Calculated properties

Mg₃SeS₂ (Immm), Li_{Mg}, 2a site (0, 0, 0), most favorable growth conditions for the defect by r²SCAN with HSE06 band edges (remark: further charges may be stable) → defect formation energy at mid-gap -0.27 eV
Y₆Te₅Se (C2/m) by r²SCAN+rVV10 → ρλ figure of merit along the worst transport axis 69.6 ×10⁻¹⁶ Ω m²
Ga₂Zn₂MgBa (P3̄m1) by r2SCAN meta-GGA → EFG Vzz (Ba) -4.38 ×10²¹ V/m², asymmetry parameter of the electric field gradient at Ba 0.00, absolute value of the nuclear quadrupole coupling constant of barium 25.0 MHz, position of the highest-frequency peak in the barium NQR spectrum 12.5 MHz, EFG Vzz (Mg) 0.10 ×10²¹ V/m², asymmetry parameter of the electric field gradient at Mg 0.00
TaTlSr₂O₆ (Fm3̄m) by GGA-PBEsol → computed bandgap energy 2.9 eV
BaSrPdGa (R3m), at 6 GPa by vdW-DF → electronic density of states near the Fermi level (within about 0.2 eV) 0.782 states/eV per atom, mean carrier speed at the Fermi energy 3.245 10⁵ m/s
GaNiPdHf (F4̄3m) by HSE06 hybrid DFT → average volume per atom 15 Å^3/atom
hexagonal diiron phosphide by PBE+D3 → spin moment per Fe atom 2.11 μB [lab value: ordered moment = 2.2 μB (for Fe, the largest, at the site with five P neighbours, by neutron diffraction)]
Ba6N3ClF2 (P-3m1) by r²SCAN+rVV10 → energy above the convex hull 2 meV atom⁻¹, cohesive energy of the solid 4.47 eV atom⁻¹, ρ 5.41 g/cm³